## α-thallium
r2SCAN meta-GGA results
atomic volume: 30.1 Å³/atom
measured: volume 28.57 Å³/atom (297 K, diffraction)

## HfIrPdZn (F-43m, cubic)
r2SCAN meta-GGA results
ε_2 at 3 eV excluding the intraband (Drude) term: 12
ε_2 at 5 eV excluding the intraband (Drude) term: 11

## TiCuSi (Pnma, orthorhombic)
r2SCAN meta-GGA results
TCR at 300 K: 0.39 % per K
volume resistivity at 77 K: 4.7 μΩ·cm
8 nm wire resistivity at 300 K along the best of three axes: 42 μΩ·cm
current-weighted electron mean free path at 300 K: 4.6 nm
Drude scattering time τ at 300 K: 16 fs
Wiedemann–Franz estimate of κ_e at T = 300 K: 17 W m-1 K-1

## KGeF3 (P21/m, monoclinic)
r²SCAN+rVV10 results
conduction-band mass along the layers: 1.3 m0
electron DOS effective mass: 6.1 m0
N_C (300 K): 3.8e+20 per cm³
splitting between the lowest and second-lowest conduction bands: 0.75 eV
hole eff. mass: 2.5 m0
intralayer hole effective mass: 1.7 m0